Simulation summary

| formula | symmetry | system | observed | theory | remark | result |
|---|---|---|---|---|---|---|
| B₁₅Co₅₆Fe₁₂Zr₁₇ metallic glass | - | - | - | r²SCAN | a learned potential made the glass | density 7.84 g/cm³ |
| orthorhombic ordered AgGe0.5Si0.5Te2 | Fmm2, orthorhombic | electrons | - | r2SCAN + spin-orbit coupling | The undoped crystal's own electrons and holes change the coefficient by 10 μV/K or more up to 10¹⁸ per cm³ at 300 K, up to 10¹⁹ at 600 K and up to 10¹⁹ at 900 K, and the second set's often at heavier doping and lower temperature too. Those values hang on the gap, and on giving electrons and holes the same relaxation time. r2SCAN usually makes a gap too narrow. HSE06 gives these bands a gap of 0.41 eV | Seebeck coefficient at 300 K (doping 1e+18 per cm³) -167 μV/K; Seebeck coefficient at 300 K (doping 1e+19 per cm³) -139 μV/K; Seebeck coefficient at 300 K (doping 1e+20 per cm³) -45 μV/K |
| monoclinic ordered Al0.4In0.2Ga0.4As | Cm, monoclinic | - | - | PBEsol | without LO-TO splitting | top optical phonon 355 cm-1 |
| (011) orthorhombic PrYbSe3 surface | Cmcm, orthorhombic | top layer Se, then Se, Se and Pr2Yb2 | - | r2SCAN+rVV10 | 4f moments left out | moment within spheres of topmost atoms (Yb) 0.61 μB |
| rhombohedral Bi2S3 | R-3m, rhombohedral | - | - | r2SCAN + spin-orbit coupling | The undoped crystal's own electrons and holes change the coefficient by 10 μV/K or more up to 10¹⁹ per cm³ at 600 K and up to 10²⁰ at 900 K, and the second set's often at heavier doping and lower temperature too. Those values, of which some even have their sign reversed, hang on the gap, and on giving electrons and holes the same relaxation time. r2SCAN usually makes a gap too narrow. HSE06 gives these bands a gap of 0.61 eV | undoped Seebeck coefficient (a, 300 K) -379 μV/K; undoped Seebeck coefficient (a, 600 K) -202 μV/K; undoped Seebeck coefficient (a, 900 K) -144 μV/K; undoped Seebeck coefficient (c, 300 K) 114 μV/K; undoped Seebeck coefficient (c, 600 K) 302 μV/K; undoped Seebeck coefficient (c, 900 K) 368 μV/K |
| tetragonal Cd3BeS4 | I-42m, tetragonal | - | - | PBEsol, with the gap widened to HSE06's | - | electronic permittivity with the gap widened to HSE06's 5.3; static permittivity with the gap widened to HSE06's 8.9 |
| B2 VRu | Pm-3m, cubic | Ru 3d core level, reference: ruthenium, in space group 194 | - | r²SCAN | - | binding energy from the Fermi level 280.09 eV; binding energy shift 0.09 eV; initial state part of the shift 0.18 eV; screening part of the shift -0.09 eV |
| orthorhombic ordered Mg0.5Zn0.5Se | Pmc21, orthorhombic | vanadium-for-magnesium substitution | - | HSE06 | - | transition level above valence band (+1/0) 1.52 eV; transition level below conduction band (+1/0) 1.48 eV |
| tetragonal ordered MgSe0.25Te0.75 | I-42m, tetragonal | -1.6% equibiaxial strain in (001) | - | evGW@r2SCAN | - | calculated band gap 4.02 eV |
| PtNiS4 | P2/m | - | - | OFR2 | - | density of states within about 0.2 eV of the Fermi level 0.282 states/eV per atom |
| trigonal Ca2YTe3 | P-3m1, trigonal | - | - | r²SCAN | - | net moment 0.00 μB/atom |
| monoclinic ordered BeSnAs1.5P0.5 | C2, monoclinic | tin vacancy (VSn), in the growth regime where the defect forms most readily | - | r2SCAN with HSE06 band edges | - | formation energy with Fermi level at valence band top (charge +2) 2.07 eV; formation energy with Fermi level at valence band top (charge +1) 1.93 eV; formation energy with Fermi level at valence band top (charge 0) 2.06 eV; formation energy with Fermi level at valence band top (charge -2) 5.08 eV; formation energy with Fermi level at valence band top (charge -3) 6.32 eV; formation energy with Fermi level at valence band top (charge -4) 7.79 eV |
| tetragonal TaRhIr2 | P4/mmm, tetragonal | - | - | SevenNet-l3i5 (machine-learned potential) | - | elastic constant C44 105.4 GPa; Poisson's ratio (Hill average) 0.364; longitudinal speed of sound in a polycrystal 4.834 km/s; transverse speed of sound in a polycrystal 2.233 km/s; elastic Debye temperature 303.0 K |
| Pb2ZnSSe2 | Cmc21 | - | - | PET-MAD-S 1.6 (machine-learned potential) | - | lowest optical phonon at the zone centre (negative if imaginary) 35.41 cm⁻¹ |
| orthorhombic Sr3Mg2Ga9 | Immm, orthorhombic | - | - | r²SCAN | - | interband ε2 (0.5 eV) 62; interband ε2 (0.75 eV) 35; interband ε2 (1 eV) 26; interband ε2 (1.25 eV) 24; interband ε2 (1.5 eV) 23; interband ε2 (2 eV) 31 |
| triclinic BaAu2SnSe3S | P1, triclinic | - | - | r2SCAN+rVV10 and r2SCAN | signs depend on the cell's orientation | piezoelectric stress coefficient (e21) -0.11 C/m²; piezoelectric stress coefficient (e22) -0.02 C/m²; piezoelectric stress coefficient (e23) 0.09 C/m²; piezoelectric stress coefficient (e24) 0.00 C/m²; piezoelectric stress coefficient (e25) 0.02 C/m²; piezoelectric stress coefficient (e26) 0.00 C/m² |
| BaAlGeH | P3m1 | - | - | r²SCAN | - | energy above hull 0.0 meV/atom; cohesive energy 3.60 eV/atom; density 4.59 g/cm³ |
| CdxZn1−xGeP2 (x = 0.5) | I-42d, tetragonal | random alloy | - | HSE06 | - | calculated band gap with spin-orbit coupling 1.91 eV; calculated least direct gap 1.96 eV; calculated gap bowing 0.35 eV |
| orthorhombic Rb2Co3S4 | Ibam, orthorhombic | - | - | r²SCAN | - | hole mass (along a) 6.8 m_e; hole mass (along b) 12 m_e |
| monoclinic CsRbPdSe2 | C2/m, monoclinic | - | - | PBEsol | - | calculated band gap 0.84 eV |
| MgZnO2 | P3m1 | interstitial H | - | r2SCAN with HSE06 band edges | further charges may be stable | transition level above valence band (+1/-1) 3.44 eV; transition level below conduction band (+1/-1) 0.10 eV |
| LaSc5Mg4 | P4/mmm | - | - | r²SCAN | - | plasma frequency 2.94 eV; rms Fermi velocity 3.21 ×10⁵ m/s; resistivity times mean free path 20.0 ×10⁻¹⁶ Ω m²; lowest plasma frequency 1.59 eV; highest plasma frequency 3.42 eV; resistivity times mean free path along best axis 15.0 ×10⁻¹⁶ Ω m² |
| rhombohedral GaTiV3Se8 | R3m, rhombohedral | - | - | r²SCAN | - | mean Bader charge (Ga) 1.08 e; mean Bader charge (Ti) 1.67 e; mean Bader charge (V) 1.38 e; mean Bader charge (Se) -0.86 e |
| orthorhombic K2SmMoO4(PO4) | Ibca, orthorhombic | - | - | r²SCAN | - | electron density of states mass 6.1 m_e; effective density of conduction states at 300 K 3.8e+20 per cm³; distance to the next conduction band 0.00 eV; hole mass 4.2 m_e; hole density of states mass 5.5 m_e; effective density of valence states at 300 K 3.2e+20 per cm³ |
| orthorhombic RbCuO2 | Cmcm, orthorhombic | - | - | evGW0 | - | calculated band gap 3.91 eV |
| α-TeO2 | - | +2% uniaxial deformation along [001] | unstrained TeO2 (P41212): volume = 14.70 Å³/atom (diffraction) | SevenNet-0 (machine-learned potential) | - | volume 16.0 Å³/atom |
| Ba2Co2Ge2N | P-1 | - | - | r²SCAN | - | bulk modulus 53 GPa |
| CaPdGa | Pnma | - | - | r²SCAN | - | density 5.95 g/cm³; energy above competing phases -5 meV/atom; cohesive energy 3.79 eV/atom; states at Fermi level 0.50 per eV per atom |
| tetragonal La2H5 | I41/amd, tetragonal | - | - | r²SCAN | - | interband ε2 (3 eV) 3.4; interband ε2 (5 eV) 5.6 |
| monoclinic ZrTiMoO6 | Pc, monoclinic | - | - | r2SCAN+U and HSE06 | signs depend on the cell's orientation | piezoelectric stress coefficient (e11) -0.63 C/m²; piezoelectric stress coefficient (e12) -0.67 C/m²; piezoelectric stress coefficient (e13) -0.62 C/m²; piezoelectric stress coefficient (e15) -0.03 C/m²; piezoelectric stress coefficient (e24) 0.02 C/m²; piezoelectric stress coefficient (e26) -1.06 C/m² |
| MnIn2F6 | P-1 | - | - | r2SCAN+U shifted to the HSE06 gap | - | onset of direct absorption at 1 per μm 3.84 eV; calculated onset above band gap 0.29 eV; onset of direct absorption at 10 per μm 4.38 eV; direct absorption at 589 nm 0.00 per μm; efficiency of an ideal solar cell 0.5 μm thick by direct absorption 0.2 % |
| cubic KHgF3 | Pm-3m, cubic | electrons | - | r2SCAN + spin-orbit coupling | The undoped crystal's own electrons and holes change the coefficient by 10 μV/K or more up to 10¹⁸ per cm³ at 900 K, and the second set's often at heavier doping and lower temperature too. Those values hang on the gap, and on giving electrons and holes the same relaxation time. r2SCAN usually makes a gap too narrow. HSE06 gives these bands a gap of 2.16 eV | highest power factor over relaxation time (300 K) 2.6 ×10¹⁰ W/(m K² s); highest power factor over relaxation time (600 K) 7.2 ×10¹⁰ W/(m K² s); highest power factor over relaxation time (900 K) 13 ×10¹⁰ W/(m K² s) |